Calculated properties

HSE06+D3 run on C6Al2Cl10N2S4 (P-1), at 3 GPa finished: volume per atom = 19 Å³ per atom [experiment: C6Al2Cl10N2S4 (P-1) at ambient pressure: volume = 22.63 Å³/atom (293 K, diffraction)]